Computed values

With r2SCAN meta-GGA, we obtain for HfCr3Pt12 [P4/mmm] a total spin magnetic moment with spin-orbit coupling of 9.15 μB per formula unit. Calculations on tetragonal Ti3MoAl2 [P4/mmm, #123] (at p = 4 GPa) with HSE06 hybrid DFT yield a theoretical electronic band gap of 0.00 eV. With r2SCAN+D3(BJ), we obtain for monoclinic GeBiTe2Se [C2, #5] a lowest zone-centre optic mode frequency (negative when imaginary) of 25.50 cm-1. With HSE06 hybrid DFT, we obtain for cubic BiAs3O6 [P4_332, #212] a formation energy from the elements of -1.20 eV per atom. Calculations on orthorhombic Y2GeTaN5 [Cmc2_1, #36] with r2SCAN meta-GGA yield an electron effective mass along a of 0.20 m0, an electron mass parallel to the c-axis of 0.75 m0 and an electron effective mass along the b axis of 1.1 m0. Calculations on monoclinic ordered Na0.5Li1.5NpS3 [C2/m, #12] with r2SCAN meta-GGA yield an atomic volume of 20.7 Å³ per atom. With DFT (PBEsol), we obtain for orthorhombic Ba2SrS3 [Immm, #71] a lowest zone-centre optic mode frequency (negative when imaginary) of 78.53 cm-1, an average high-frequency dielectric constant of 4.972 and an orientationally averaged refractive index in the long-wavelength limit of 2.230. Calculations on hexagonal Ba6Sn2Ge [P-62m, #189] with r2SCAN meta-GGA yield a formation energy from the elements of -0.69 eV per atom. With HSE06 hybrid DFT, we obtain for the (001) surface of Mg5Pt6Al [Immm] (6.2 Å film) a theoretical electronic band gap of 0.00 eV. Calculations on tetragonal Pd2CuAl [I4/mmm, #139] with DFT (PBEsol) yield a theoretical electronic band gap of 0.00 eV. With r2SCAN+rVV10, we obtain for monoclinic PtTi2Te4 [P2_1/m, #11] a net spin moment of 0.00 Bohr magnetons per atom. Calculations on BaMgAu5Si2 [P4/mmm] with r2SCAN meta-GGA yield a D(E_F) with spin-orbit interaction of 0.32 per eV per atom. With r2SCAN+U+rVV10, we obtain for monoclinic TlMgTiBr6 [Cc, #9] a ΔE_hull of 35 meV/atom, a density of 4.42 g/cm³ and a formation energy per atom including spin-orbit coupling of -1.370 eV per atom. Experiment gives unstrained Fe2O3 (α, R-3c) an ordered moment of 4.9 μB (for Fe, 4.2 K). With HSE06 hybrid DFT, we obtain for Rh2O3(II)-type Fe2O3 (ε_biax = -0.75% in the (100) plane) a largest atomic spin magnetic moment of 4.258 μ_B. When LiInSe2 (Pna21) is measured, the band gap is 2.8 eV (295 K, optical absorption). With WC, we obtain for chalcopyrite LiInSe2 a theoretical electronic band gap of 1.56 eV. Calculations on TlEuI3 [Cmcm] with r2SCAN+rVV10 yield an electron effective mass along a of 0.31 m0, an electron effective mass along the b axis of 0.69 m0 and an electron mass parallel to the c-axis of 0.90 m0.